First-principles data

Compound, Symmetry, Case, Method, Remark, Result, experiment
Ti2TaAl, #123, -, DFT (LDA), -, mean atomic volume 16.0 Å3/atom, -
Zr6ZnSn2, P-62m, -, DFT-r2SCAN, -, modulus of rigidity 59.1 GPa; E-modulus 150 GPa; transverse contraction ratio 0.27; mass per unit volume 7.07 g/cm^3; bulk modulus −V(∂P/∂V) 110 GPa; universal anisotropy 0.36, -
NaBaSnNbO6, #216, -, HSE06@PBE, -, calculated minimum direct energy gap 5.351 eV, -
ilmenite CdSnO3, R-3, -, G0W0 with the Wannier-Mott model (from r2SCAN), with the binding by the Wannier-Mott model, G0W0-BSE energy of the first direct exciton 3.03 eV, -
YSc2N3, #71, calculated at 600 K, DFT-r2SCAN, -, phonon frequency below which 50% of the heat is carried 112 cm^-1; phonon frequency below which 90% of the heat is carried 343 cm^-1, -
MnPd5, P-62m, -, DFT-HSE06, not the ground state, lowest q = 0 optical phonon frequency ν_opt (minus sign if imaginary) 90.69 cm^-1, -
K4PuO5, #2, -, DFT-r2SCAN, -, electron density-of-states effective mass 9.1 m_0; CB effective density of states at 300 K 6.9e+20 cm^-3; ΔE to next CB (same spin) 0.03 eV; separation between the spin-up and spin-down conduction band minima 0.73 eV; effective mass (holes) 33 m_0; valence band DOS mass 11 m_0, -
Y2Pd3PtGa4, #115, -, DFT-r2SCAN, -, number of 4d electrons per yttrium atom in filled states 1.9; occupied Y 4d band center relative to the Fermi level -2.49 eV; number of 4d electrons per palladium atom in filled states 9.2; occupied Pd 4d band center relative to the Fermi level -3.65 eV; number of 5d electrons per platinum atom in filled states 8.9; occupied Pt 5d band center relative to the Fermi level -3.70 eV, -
La4NiTe, #11, -, DFT-r2SCAN, -, calculated band gap in the presence of spin-orbit coupling 0.00 eV, -
ZrTiPd, #123, -, DFT-r2SCAN, -, mean atomic volume 18.0 Å3/atom, -
monoclinic Cu2GeS3, -, -, DFT-HSE06, -, calculated minimum direct energy gap 1.346 eV, band gap = 1.59 eV (exciton photoluminescence)
Sc6Co2Si, #71, -, DFT-r2SCAN, -, formation energy -0.33 eV/atom, -
MgSnAsP, Cc, electrons, HSE06+SOC, -, maximum S²σ/τ at 300 K for abs(S) ≥ 100 μV/K 1.4 ×10¹⁰ W/(m K² s), -
LiPa2Br11, #72, -, r2SCAN+rVV10, -, nearest-neighbour Pa–Br distance 2.63 Å; nearest-neighbour Li–Br distance 2.67 Å, -
BeGeN2, #33, -, DFT-r2SCAN, -, mass per unit volume 4.96 g/cm^3; E_compound − E_competing phases -161 meV/atom; cohesive energy (E_coh) 5.08 eV/atom, -
Au4Sn3Bi, #65, -, DFT-r2SCAN, -, "abs. cross section per particle volume (small sphere in water, 400–700 nm) 6.5 μm²/μm³; abs. cross section per particle volume (small sphere in water, 700–1350 nm) 1.7 μm²/μm³", -
"MgS0.625Te0.375/AlP0.5Sb0.5 interface, coherently strained to (110)-oriented InP", -, -, HSE06+SOC, this method failed a lab check: barrier for electrons, conduction-band offset (AlP0.5Sb0.5 minus MgS0.625Te0.375) -0.218 eV, -
CoPd9Au2, P4/mmm, -, r2SCAN+SOC, -, spin magnetization 0.29 T, -
Y2SnSe4, #12, -, r2SCAN+rVV10, -, CBM effective mass 0.50 m_0, -
TbRuSi, #62, -, DFT-r2SCAN, -, superconducting transition temperature for μ* = 0.10 without 4f moments 3.3 K; superconducting transition temperature for μ* = 0.16 without 4f moments 1.3 K, -
monoclinic Co2Al9(101) on a wurtzite-stannite Cu2MgSiSe4(110) substrate, -, -, r2SCAN+rVV10 with HSE06 band edges, this method failed a lab check: a barrier's change between two metals on one substrate, n-type Schottky barrier height 1.00 eV; p-type Schottky barrier height 1.12 eV, -
Y2MnGe2, #12, -, DFT-r2SCAN, -, elastic stiffness C46 1.6 GPa, -
In3Se2S2, #12, "-4.5% equibiaxial strain in (001), other strain components zero", DFT-HSE06, -, calculated bandgap 0.00 eV, -
NaCaP, #189, -, DFT-r2SCAN, -, formation energy -0.97 eV/atom, -